First-principles data

Within HSE06 hybrid DFT, hexagonal HfZrSi in P6$_{3}$/mmc is found to have a bulk elastic modulus of 137 GPa.
Within r2SCAN meta-GGA, a (0 1 1)-oriented monoclinic CsUO$_{2}$(SeO$_{3}$)Cl surface in P2$_{1}$/c (terminated by Cl over O) is found to have a calculated energy gap at the surface of 2.20 eV.
reidite (ZrSiO4) in I41/a (+1.6% biaxial strain in the (001) plane) was studied in GLLB-SC, where its calculated VBM–CBM gap equals 7.36 eV. When unstrained ZrSiO4 (I41/amd) is measured, the band gap is 7.1 eV (estimate from synchrotron-excited luminescence spectra).
Within r2SCAN meta-GGA, MnCu4Au in Cmmm is found to have an avg. Bader vol. (Mn) of 10.9 Å3, an avg. Bader vol. (Cu) of 12.1 Å3 and an avg. Bader vol. (Au) of 19.4 Å3.
monoclinic Ni$_{4}$IrCu in C2/m was studied in r2SCAN meta-GGA (remark: metallic, and in good metals electrons carry most of the heat), where its K/G equals 2.31, its v$_{l}$ equals 5.48 km/s, its v$_{t}$ equals 2.87 km/s, its average speed of sound equals 3.21 km/s, its Debye temperature θ$_{D}$ equals 425 K and its κ$_{ph}$,min equals 1.2 W/(m·K).
rhombohedral HgIn$_{4}$Sb$_{4}$Te in R3m was studied in SOGGA, where its volume per atom equals 34.3 Å³/atom.
Within r2SCAN+rVV10, monoclinic MnSbSe$_{4}$ in C2/m is found to have an rms displacement u$_{rms}$ of Se along [100] at T = 298 K of 0.111 Å, an RMS atomic displacement (Se, b axis, 298 K) of 0.100 Å and an rms displacement of Se along c at 298 K of 0.105 Å.
monoclinic ordered GeSb$_{2}$Se$_{0.5}$Te$_{3.5}$ in Pm ([010]–[001] shear strain: +3.38%) was studied in DFT-LDA (remark: doubtful: the k-points may have missed a band edge, or a crossing of bands), where its calculated VBM–CBM gap equals 0.19 eV.
orthorhombic AgZnPS$_{4}$ in Pna2$_{1}$ was studied in r2SCAN meta-GGA, where its shortest P–S bond length equals 2.05 Å, its shortest Zn–S bond length equals 2.32 Å and its shortest Ag–S bond length equals 2.53 Å.
NaGaGe$_{2}$O$_{6}$ pyroxene was studied in r2SCAN meta-GGA, where its highest polar longitudinal optical phonon frequency equals 951 cm-1.
Within r2SCAN meta-GGA, antiperovskite Lu$_{3}$InN in Pm-3m is found to have a principal component of the electric field gradient at the lutetium site of -36.0 ×10²¹ V/m², an asymmetry parameter of the electric field gradient at Lu of 0.00, a Lu NQCC (absolute value) of 3037 MHz, a highest ν$_{NQR}$(Lu) of 651 MHz, a principal component of the electric field gradient at the indium site of 0.00 ×10²¹ V/m² and a principal component of the electric field gradient at the nitrogen site of 0.00 ×10²¹ V/m².
Within r2SCAN+rVV10, SrWO$_{4}$(101) [I4$_{1}$/a] on InSe(0001) [P-6m2] is found to have a work of separation of 0.30 J m-2, a minimum interfacial distance of 3.09 Å and an interface dipole potential step ΔV of -0.28 eV.
tetragonal ordered ZrSiTe$_{0.5}$Se$_{0.5}$ in P4mm (-1% isotropic strain within the (110) plane) was studied in HSE06 hybrid DFT, where its lowest ω$_{opt}$(Γ) (< 0 if imaginary) equals 90.48 cm-1.
Within revTPSS, orthorhombic Zn$_{2}$N in Pnnm (remark: doubtful: it includes the strain energy of another functional's geometry) is found to have a ΔH$_{f}$ of 0.36 eV atom⁻¹.
Within rev-vdW-DF2, orthorhombic Y$_{3}$C in Immm is found to have a volumetric mass density of 4.63 g/cm³, an E$_{compound}$ − E$_{competing}$ phases of 57 meV atom⁻¹ and a density of states at the Fermi energy of 1.39 per eV per atom.
Within r2SCAN meta-GGA, orthorhombic NiPd$_{2}$B in Pmma is found to have an ε$_{2}$^inter(0.5 eV) of 83, an ε$_{2}$^inter(0.75 eV) of 66, an ε$_{2}$^inter(1 eV) of 48, an ε$_{2}$^inter(1.25 eV) of 38, an ε$_{2}$^inter(1.5 eV) of 28 and an ε$_{2}$^inter(2 eV) of 20.
Within r2SCAN+rVV10 with HSE06 band edges, a vacant Bi site in tetragonal Sr$_{4}$Bi$_{2}$O in I4/mmm (optimal growth conditions for forming the defect) (remark: By its imaginary polar vibration the perfect crystal would distort at 0 K, and these numbers are for the undistorted form) is found to have a ΔH$_{f}$ (E$_{F}$ = E$_{VBM}$ + E$_{g}$/2) of 0.31 eV.
orthorhombic dicopper tin trisulfide in Imm2 (-1% isotropic strain within the (001) plane) was studied in MACE-MPA-0 (machine-learned potential) (remark: without LO-TO splitting), where its maximum zone-center phonon frequency (no LO-TO splitting) equals 331 cm-1.
Within vdW-DF2, tetragonal K$_{2}$SeCl$_{4}$ in I4/mmm is found to have a C33 of 25.44 GPa, a C44 of 6.73 GPa, a Hill-averaged Poisson ratio of 0.280, a polycrystalline longitudinal sound velocity of 3.386 km/s, a polycrystalline transverse sound velocity of 1.871 km/s and a θ$_{D}$ from elastic constants of 198.3 K.
Within r2SCAN meta-GGA, tetragonal MnPd$_{2}$Ag in P4/mmm is found to have a Mn 3d orbital occupancy per atom of 5.4, a DOS-weighted average of E − E$_{F}$ over occupied Mn 3d states of -3.09 eV, a Pd 4d orbital occupancy per atom of 9.5, a DOS-weighted average of E − E$_{F}$ over occupied Pd 4d states of -2.49 eV, an Ag 4d orbital occupancy per atom of 9.8 and a DOS-weighted average of E − E$_{F}$ over occupied Ag 4d states of -4.65 eV.
SrAlGeF in P4/nmm was studied in r2SCAN with spin–orbit coupling (remark: The undoped crystal's own electrons and holes change the coefficient by 10 μV/K or more up to 10²⁰ per cm³ at 300 K, up to 10²⁰ at 600 K and up to 10²¹ at 900 K, and the second set's often at heavier doping and lower temperature too. Those values hang on the overlap, and on giving electrons and holes the same relaxation time. r2SCAN can close a real gap. HSE06 gives these bands no gap), where its undoped Seebeck coefficient at 300 K equals 43 μV/K, its undoped Seebeck coefficient at 600 K equals 53 μV/K and its undoped Seebeck coefficient at 900 K equals 46 μV/K.
WCl3 in R-3c was studied in MACE-MPA-0 (machine-learned potential), where its lowest ω$_{opt}$(Γ) (< 0 if imaginary) equals 103.9 cm-1.
Within r2SCAN+rVV10, monoclinic Na$_{3}$CeY$_{2}$Se$_{6}$ in C2/m is found to have a magnetic polarization J of 0.037 T.
orthorhombic BiMoN$_{3}$ in Ama2 (-1% uniaxial strain parallel to [100]) was studied in HSE06 hybrid DFT, where its calculated lowest direct band-gap energy E$_{dir}$ equals 2.047 eV, its strain energy equals 1.190 meV atom⁻¹ and its tension-positive uniaxial stress equals -2.111 GPa.
Within r2SCAN+rVV10, tetragonal Tl$_{4}$PbSe$_{3}$ in P4/ncc is found to have an energy above the convex hull of 0.0 meV atom⁻¹, a cohesive energy of 3.07 eV atom⁻¹, a volumetric mass density of 9.10 g/cm³ and a DFT+SOC formation energy of -0.412 eV atom⁻¹. In experiments on it, the density is 9.05 g/cm³ (tetragonal, experimental density).
Within r2SCAN meta-GGA, Ca5Ga6 in Cmmm is found to have a ΔH$_{f}$ of -0.55 eV atom⁻¹.
tetragonal Y$_{3}$CoNi$_{2}$ in P4/mmm was studied in r2SCAN meta-GGA, where its single-crystal elastic constant C11 equals 160 GPa, its single-crystal elastic constant C12 equals 47.8 GPa, its single-crystal elastic constant C13 equals 44.1 GPa, its single-crystal elastic constant C33 equals 165 GPa, its single-crystal elastic constant C44 equals 36.2 GPa and its single-crystal elastic constant C66 equals 39.6 GPa.
Sm at the K position in monoclinic K$_{3}$VO$_{3}$S in P2$_{1}$/m (atomic position 2e: 0.72, 0.25, 0.22) was studied in r2SCAN with HSE06 band edges (remark: further charges may be stable; 4f levels left out), where its double donor level (1+/2+) above E$_{v}$ equals 2.62 eV, its double donor level (1+/2+) below E$_{c}$ equals 1.72 eV, its donor level (0/1+) above E$_{v}$ equals 3.15 eV and its donor level (0/1+) below E$_{c}$ equals 1.19 eV.
Within HSE06 with spin–orbit coupling, the In$_{0.9375}$Al$_{0.0625}$As$_{0.9375}$Sb$_{0.0625}$/In$_{0.6875}$Al$_{0.1875}$Ga$_{0.125}$As heterojunction, coherently strained to (110)-oriented InP is found to have a CBM of the second layer relative to the first layer of 0.160 eV, a VBM of the first layer relative to the second layer of 0.266 eV, a calculated E$_{g}$(first layer) of 0.389 eV and a calculated E$_{g}$(second layer) of 0.816 eV.
Within r2SCAN+rVV10, tetragonal RbLiSnSb$_{2}$ in I-4m2 is found to have an ε$_{2}$^inter(0.5 eV) of 5.2, an ε$_{2}$^inter(0.75 eV) of 8.4, an ε$_{2}$^inter(1 eV) of 4.9, an ε$_{2}$^inter(1.25 eV) of 2.9, an ε$_{2}$^inter(1.5 eV) of 2.5 and an ε$_{2}$^inter(2 eV) of 4.0.
Within SevenNet-l3i5+D3(BJ) (machine-learned potential), orthorhombic silicon disulfide in Ibam (-1.5% uniaxial strain parallel to [010]) is found to have a volume per atom of 23.2 Å³/atom. When unstrained SiS2 (Ibam) is measured, the volume is 24.96 Å³/atom (diffraction).
La3NS3 in Pnma was studied in r2SCAN with spin–orbit coupling, where its undoped electrical conductivity over relaxation time at 900 K equals 0.00038 ×10¹⁸ per Ω m s.